Simulation summary

[r2SCAN+U] rock-salt MnO: bulk modulus = 161 GPa; vs observed: bulk modulus = 144 GPa (rocksalt (B1), Murnaghan fit, K' = 3.3, static compression)
[r2SCAN] KLi2SiF8 in P-1: formation energy = -3.03 eV per atom
[r2SCAN] Sc2TiCo2 in Immm: log moment slope with log volume = 12.2, hydrostatic bulk modulus = 112 GPa
[r2SCAN] YRuGa3 in Pm-3m, neutral vacant Y site, Y-rich chemical potentials: unrelaxed formation energy = 4.07 eV, change of net moment = 0.0 μB
[r2SCAN] CaMgAu2Zn2 in P-3m1: width of hyperbolic range = 0.00 eV, mean interband ε2 from 800 to 2500 nm = 22
[r2SCAN] Si2CGe in Pmn21, +2.4% uniaxial deformation along [010]: density of states within about 0.2 eV of the Fermi level = 0.160 states/eV per atom, energy relative to the unstrained cell = 5.152 meV/atom, uniaxial stress, positive in tension = 4.458 GPa
[r2SCAN+rVV10] Ba4AuZn in P4/mmm: width of hyperbolic range = 0.00 eV, mean interband ε2 from 800 to 2500 nm = 24
[r2SCAN] non-crystalline Fe78W5P17 (at.%) (remark: a learned potential made the glass): density = 8.05 g/cm³
[r2SCAN+U] AgNiInF6 in P-31c: highest phonon frequency = 491 cm-1, highest longitudinal phonon frequency at gamma = 491 cm-1, mean phonon frequency = 247 cm-1, Debye temperature of the mean phonon frequency = 473 K, widest phonon gap = 52 cm-1, zero point energy = 45.9 meV/atom
[r2SCAN] cubic perovskite BaZrO3 (1 1 0), a half-occupied layer of O termination above BaZrO, from the bulk band edges: surface ionization energy = 6.25 eV
[r2SCAN] Eu2(CN2)Cl2 in C2/m, at 300 K: lattice thermal conductivity within one 100 nm grain (a) = 2.9 W/(m K), lattice thermal conductivity within one 100 nm grain (b) = 2.7 W/(m K), lattice thermal conductivity within one 100 nm grain (c) = 1.9 W/(m K)
[r2SCAN] MgZr5Ru4 in P4/mmm (remark: metallic, and in good metals electrons carry most of the heat): bulk over shear modulus = 1.98, longitudinal sound speed = 5.30 km/s, transverse sound speed = 2.91 km/s, mean sound speed = 3.25 km/s, Debye temperature = 368 K, minimum lattice thermal conductivity = 0.90 W/(m K)
[optPBE-vdW] alpha-CO in P213: calculated smallest direct gap = 5.878 eV
[r2SCAN+U] VB2O4 in P21: formation energy = -2.48 eV per atom
[vdW-DF3-opt2] Be in P63/mmc (remark: without LO-TO splitting): highest zone-center phonon = 697 cm⁻¹
[r2SCAN] Cu2GaAlSe2S2 (1 1 0) in C2, Cu termination above S, Cu, Se and Al and, on the other side, Se termination above Ga: mean surface energy = 0.49 J/m², mean tensile surface stress averaged over directions = -0.1 N/m
[r2SCAN with spin–orbit coupling] CsMgH3 in R-3m, conduction electrons: Seebeck coefficient at 300 K (doping 1e+18 per cm³) = -375 μV/K, Seebeck coefficient at 300 K (doping 1e+19 per cm³) = -188 μV/K, Seebeck coefficient at 300 K (doping 1e+20 per cm³) = -56 μV/K
[r2SCAN] MgPd5Au2 in Pbam: field gradient Vzz (Mg) = 0.22 ×10²¹ V/m², field gradient's asymmetry (Mg) = 0.58, quadrupole coupling size (Mg) = 1.05 MHz, highest NQR line (Mg) = 0.297 MHz
[r2SCAN] V2Ru (1 0 1) in I4/mmm, V termination above Ru: tensile surface stress averaged over directions = 2.5 N/m
[r2SCAN] Chevrel-phase Mo3S4, T = 600 K: cubic forces at classical thermal displacements percent of harmonic = 24, four phonon percent of heat carrying phonons scattering = 3, tunnelling percent of conductivity = 6
[SCAN] Cr3Si in Pm-3n: density of states within about 0.4 eV of the Fermi level = 0.651 states/eV per atom
[r2SCAN+SOC] PtB in P63/mmc: formation energy = 0.09 eV per atom
[r2SCAN] KEu(SeO4)2 in P-1, 151Eu Mössbauer spectrum: isomer shift against EuF3 (Eu) = 0.8 mm/s
[DD-RSH-CAM] wurtzite-derived Mg2PN3: calculated band gap = 6.06 eV; vs observed: optical gap = 5.0 eV (at an unstated temperature, by diffuse reflectance spectroscopy)